First-principles data

Crystal & Symmetry & System & Theory & Remark & Result & lab value \\
\hline
cubic GaAs (110) grown on perovskite CaSnO3 (001) & - & - & r²SCAN+rVV10 & - & interface separation energy 1.32 J m⁻²; shortest nearest-neighbour distance across the interface 1.96 Å; interface dipole 1.16 eV & - \\
PbSr2 & Pnma & - & r²SCAN + spin-orbit coupling & The undoped crystal's own electrons and holes change the coefficient by 10 μV/K or more up to 10¹⁹ per cm³ at 600 K and up to 10²⁰ at 900 K, and the second set's often at heavier doping and lower temperature too. Those values, of which some even have their sign reversed, hang on the gap, and on giving electrons and holes the same relaxation time. r2SCAN usually makes a gap too narrow. HSE06 gives these bands a gap of 0.12 eV & σ_cc/τ at zero doping and T = 900 K 0.67 ×10¹⁸ per Ω m s & - \\
Sn2Ta & I4/mcm & - & r2SCAN & - & CIE 1976 lightness 75; color coordinate a* 2; CIELAB b* -1; chroma C* 2 & - \\
ordered Ca4As2.5P0.5 & I-4 & - & r²SCAN+rVV10 & - & Drude plasma frequency 1.95 eV; square root of the mean-square Fermi velocity 2.12 ×10⁵ m/s; λ × ρ_0 31.5 ×10⁻¹⁶ Ω m²; lowest plasma frequency ω_p 1.92 eV; largest principal value of ω_p 1.96 eV; best-axis ρλ 30.8 ×10⁻¹⁶ Ω m² & - \\
Tl2C2O4 (thallium(I) oxalate) & P2_1/c & - & r2SCAN & - & formation enthalpy -1.13 eV atom⁻¹ & - \\
PtCo2Ti & P4/mmm & - & r2SCAN & - & Fermi-level DOS projected onto Ti 3d orbitals (per eV per Ti atom) 0.30; Fermi-level DOS projected onto Co 3d orbitals (per eV per Co atom) 0.80; Fermi-level DOS projected onto Pt 5d orbitals (per eV per Pt atom) 0.11 & - \\
corundum-type Ti2O3 & R-3c & - & r2SCAN & - & atomic volume 10.3 A^3/atom & volume = 10.44 Å³/atom (diffraction) \\
CoPdAg2F6 & P-1 & - & HSEsol & - & theoretical band gap 1.67 eV & - \\
SnPtCa2O6 & P2_1/c & - & r²SCAN + spin-orbit coupling & - & undoped Seebeck coefficient along the best-conducting direction at 900 K -495 uV/K; undoped Seebeck coefficient along the second-best conducting direction at 900 K -456 uV/K; 900 K undoped thermopower along the axis of third-highest σ -378 uV/K & - \\
α-Ga4GeO8 & - & - & r2SCAN & - & electron Fröhlich coupling constant 1.29; E_b (electron polaron) 100 meV; polaron-renormalized electron effective mass 0.36 m₀; dimensionless Fröhlich hole–phonon coupling constant 5.66; mean polar LO phonon energy 76 meV & - \\
NaMo2O13P3 & P2_1/c & - & r²SCAN+U & - & CBM effective mass 5.80 m₀ & - \\
Li3RhH4 & Cmcm & holes & HSE06 + spin-orbit coupling & - & S at carrier concentration 1e+18 cm⁻³ and T = 900 K 406 uV/K; S at carrier concentration 1e+19 cm⁻³ and T = 900 K 549 uV/K; S at carrier concentration 1e+20 cm⁻³ and T = 900 K 357 uV/K; S at carrier concentration 1e+21 cm⁻³ and T = 900 K 152 uV/K & - \\
α2-Ti3Al (20-21) grown on monoclinic Ca3V2O8 (11-2) & - & - & r²SCAN+rVV10 & this method failed a lab check: work of separation & interface separation energy 2.57 J m⁻² & - \\
VAg3Se3S & R3m & at 300 kelvin & r²SCAN+rVV10 & - & phonon frequency below which 50% of the heat is carried for a grain size of 100 nm 22 cm^-1; phonon frequency below which 90% of the heat is carried for a grain size of 100 nm 54 cm^-1 & - \\
CoPd3 & I4/mmm & - & r2SCAN & - & atomic volume 14.2 A^3/atom & - \\
AgInS2 (silver indium sulfide) & R-3m & conduction-band electrons & HSE06 + spin-orbit coupling & - & S at carrier concentration 1e+18 cm⁻³ and T = 600 K -532 uV/K; S at carrier concentration 1e+19 cm⁻³ and T = 600 K -336 uV/K; S at carrier concentration 1e+20 cm⁻³ and T = 600 K -152 uV/K & - \\
Sn9MgY2 & P4/mmm & - & r2SCAN & - & imaginary part of the interband dielectric function at 3 eV 12; imaginary part of the interband dielectric function at 5 eV 4.4 & - \\
TcCoCl6 & P-31m & Tc_i (q = 0), 24-atom supercell & r²SCAN+rVV10 & - & maximum host-atom displacement 2.928 Å & - \\
α-Ga2O3 (0001)–ZrH interface & - & - & r2SCAN & - & interfacial energy -4.68 J m⁻² & - \\
HfTe5 & Cmcm & W substituting for Hf, 1 in 6 & r²SCAN+rVV10 & - & length of lattice vector a 3.938 Å; lattice constant b 14.67 Å; cell parameter along the c axis 13.77 Å; average of the 8 shortest interatomic distances from the doping site 2.848 Å; relative change in volume per atom -1.194 % & - \\
BaInSn4 & F-43m & - & r2SCAN & - & number of electrons in occupied 5p states per Ba atom 6.0; normalized first moment of the occupied Ba 5p projected density of states about E_F -14.12 eV; number of electrons in occupied 5s states per In atom 1.7; normalized first moment of the occupied In 5s projected density of states about E_F -4.56 eV; number of electrons in occupied 5p states per In atom 1.5; normalized first moment of the occupied In 5p projected density of states about E_F -3.06 eV & - \\
Li16Cu5Al11 & F-43m & - & r2SCAN & - & color coordinate difference a* − b* 32 & - \\
Cu2Au13 & P-1 & - & r2SCAN & - & formation enthalpy -0.01 eV atom⁻¹ & - \\
Al3In3N5As & P3m1 & - & PBEsol & - & electronic DOS in a window of about ±0.4 eV centered on the Fermi energy 0.157 states/eV per atom & - \\
Bi2InBaLi & I-4m2 & - & r²SCAN+rVV10 & - & modulus of rigidity 15 GPa; tensile modulus 40 GPa & - \\
KTbGeS4 & P21 & - & r²SCAN+rVV10 and r²SCAN & - & single-crystal elastic constant C11 81.0 GPa; single-crystal elastic constant C12 15.6 GPa; single-crystal elastic constant C13 13.6 GPa; single-crystal elastic constant C22 74.4 GPa; single-crystal elastic constant C23 10.5 GPa; single-crystal elastic constant C33 43.1 GPa & - \\
high-temperature yttrium borohydride & - & Zr_Y, in equilibrium with the host's decomposition products & r²SCAN with HSE06 band edges & further charges may be stable & ΔE_f(q = +1) with the Fermi energy at the VBM -0.88 eV; ΔE_f(q = 0) with the Fermi energy at the VBM 3.29 eV; ΔE_f(q = -1) with the Fermi energy at the VBM 8.99 eV; ΔE_f(q = -2) with the Fermi energy at the VBM 15.85 eV & - \\
ZnInGeAs3 & Cm & In vacancy & r²SCAN+rVV10 with HSE06 band edges & further charges may be stable & (+1/-1) transition level above the valence band 0.12 eV; (+1/-1) transition level below the conduction band 0.18 eV & - \\
Sc5SbTe5 & C2/m & - & derived from VASP (r²SCAN) and from the RPA on formation and cohesion (on r²SCAN's orbitals) & - & RPA correction to the DFT formation energy 0.054 eV atom⁻¹ & - \\
ordered Mg1.5Zn0.5Pt & Pnma & - & r2SCAN & - & Fermi-level DOS projected onto Pt 5d orbitals (per eV per Pt atom) 0.16; Fermi-level DOS projected onto Zn 3d orbitals (per eV per Zn atom) 0.009 & - \\
cubic CrKRb2F6 & - & - & r²SCAN+U & - & formation enthalpy -3.13 eV atom⁻¹ & - \\
ordered SnS0.4Se0.4Te0.2 & R3m & same cell size and shape as Ge5S2Se2Te & r2SCAN & - & electronic DOS in a window of about ±0.2 eV centered on the Fermi energy 0.158 states/eV per atom & - \\